| crystal | space group | system | theory | result | observed |
|---|---|---|---|---|---|
| LuSeBr | Pmmn | - | a calculation of effective masses (r2SCAN on HSE06+D3's structure, without spin-orbit coupling) | mean hole mass 0.68 mₑ; density-of-states mass of the electrons 1.01 mₑ; electron mass in the lightest direction 0.44 mₑ; electron mass in the heaviest direction 1.12 mₑ; electrons' distance to the next band at their edge 0.95 eV; density-of-states mass of the holes 1.74 mₑ | - |
| cesium bismuthide | Fm-3m | - | HSE06@PBE | calculated band gap 0.82 eV | band gap = 0.55 eV (β) |
| ThSnS | P4/nmm | - | phonons alone in r2SCAN, at 300 K | mean free path of electrons at 300 K in r2SCAN 15.1 nm | - |
| Rb2CrF6 | P-3m1 | - | r2SCAN+U | density 3.98 g/cm³ | - |
| Li2MnS2 | I212121 | - | r²SCAN | density 2.43 g/cm³; cohesive energy 3.78 eV/atom | - |
| Rb4Sr2Sb2O | I4/mmm | - | r2SCAN+rVV10 | formation energy -1.15 eV per atom | - |
| Li | Im-3m | - | GGA-PBEsol | volume 20.2 Å³ per atom | volume = 21.61 Å³/atom (293 K, diffraction) |
| NaNCSe | R3m | - | r²SCAN | volume 21.5 Å³ per atom | - |
| K6CdTe4 | P63mc | - | r²SCAN | volume 40.6 Å³ per atom | - |
| CsK2OI | Cmcm | - | r2SCAN+rVV10 | calculated band gap 1.70 eV | - |
| TlYSe2 | P63/mmc | - | r2SCAN+rVV10 | volume 28.5 Å³ per atom | - |
| InAlO3 | R3m | under biaxial strain of -1.5% in the (0001) plane | rSCAN | energy relative to the unstrained cell 6.562 meV/atom; mean in-plane stress, positive in tension -6.123 GPa | - |
| ordered Cd0.25Zn0.75O | P-43m | - | PBE+D3(BJ) | formation energy -1.44 eV per atom | - |
| AlB2-type hafnium diboride | P6/mmm | - | PET-OMAD-S (machine-learned potential) | elastic constant C44 221.1 GPa; highest zone-centre vibration of the computed cell 763.9 cm⁻¹; Poisson's ratio (Hill average) 0.148; longitudinal speed of sound in a polycrystal 6.656 km/s; transverse speed of sound in a polycrystal 4.279 km/s; elastic Debye temperature 654.6 K | Poisson's ratio = 0.12 (AlB2 type), Debye temperature = 550 K |
| Na3Pd4P | P4/mmm | - | r²SCAN | magnetic moment 0.00 μB per atom | - |
| ZnPaSbO6 | P312 | - | r²SCAN | magnetic moment 0.00 μB per atom | - |